crystal  symmetry  case  functional  result  experimental value
CuTi2P3O12  R-3c, rhombohedral  -  r²SCAN  electron effective mass 5.40 electron masses  -
C10H16Cl2N4  C2/c, monoclinic  -  r2SCAN+rVV10  nearest neighbours (H–N) 1.05 Å; nearest neighbours (C–H) 1.08 Å; nearest neighbours (C–N) 1.33 Å; nearest neighbours (H–Cl) 1.99 Å  -
Pt3Cs2S4  Fmmm, orthorhombic  -  r2SCAN+rVV10  nearest neighbours (Pt–S) 2.36 Å; nearest neighbours (Cs–S) 3.65 Å  -
Al4Ni2LuLa  Amm2, orthorhombic  -  r²SCAN  nearest neighbours (Ni–Al) 2.43 Å; nearest neighbours (Lu–Ni) 2.84 Å; nearest neighbours (La–Ni) 2.89 Å  -
zinc telluride (ZnTe)  R-3, rhombohedral  -  r2SCAN+rVV10  volume 34 Å³ per atom  ZnTe (F-43m): volume 28.08 Å³/atom (diffraction)
ZnSr2SbN  P21/m, monoclinic  -  r2SCAN+rVV10  bulk modulus 52 GPa  -
SnPd4Mn  C2/m, monoclinic  -  r²SCAN  largest spin moment within a sphere 4.17 μB  -
lithium tetrahydridoberyllate (Li2BeH4)  P21/c, monoclinic  -  r²SCAN  elastic constant (C46) -2.6 GPa  -
RuCs4O5  C2, monoclinic  -  r²SCAN  energy above hull 0.0 meV/atom; cohesive energy 3.77 eV/atom; density 5.04 g/cm³  -
Ag3AsSe4  Pmn21  Cr on As's site, in the growth that favours it most  r2SCAN+rVV10 with HSE06 band edges  formation energy with Fermi level at valence band top (charge +1) 1.24 eV; formation energy with Fermi level at valence band top (charge 0) 1.29 eV; formation energy with Fermi level at valence band top (charge -1) 1.81 eV  -
Ru2O5  C2/m, monoclinic  -  PBEsol+DMFT  largest lasting moment of a d shell in the paramagnet 0.180 μB; largest instantaneous moment of a d shell 1.669 μB; mass enhancement of the quasiparticles 1.212  -
ZnMg3Te4  P-43m, cubic  -  r2SCAN+rVV10  electrons per atom (filled shells, Zn 3d) 10; band centre from the valence band top (filled shells, Zn 3d) -6.31 eV; electrons per atom (filled shells, Te 5s) 1.9; band centre from the valence band top (filled shells, Te 5s) -10.19 eV; electrons per atom (filled shells, Te 5p) 5.3; band centre from the valence band top (filled shells, Te 5p) -1.60 eV  -
SrV2O6  Pnma  -  r²SCAN  compliances at 0 K (S11) 10.6 1/TPa; compliances at 0 K (S22) 5.94 1/TPa; compliances at 0 K (S33) 14.8 1/TPa; compliances at 0 K (S12) -2.80 1/TPa; compliances at 0 K (S13) -4.80 1/TPa; compliances at 0 K (S23) -1.31 1/TPa  -
Ruddlesden-Popper Fe2Sr3O6  I4/mmm, tetragonal  -  r2SCAN+U  mean Bader basin volume (Sr) 16.2 Å³; mean Bader basin volume (Fe) 8.9 Å³; mean Bader basin volume (O) 14.3 Å³  -
Li4PdZrO6  C2  -  r²SCAN  formation energy -2.2 eV per atom  -
Pd3Nb2Se8  Pbam, orthorhombic  titanium on the niobium site, in the growth that favours it most  r2SCAN with HSE06 band edges  formation energy with Fermi level in mid gap 0.30 eV  -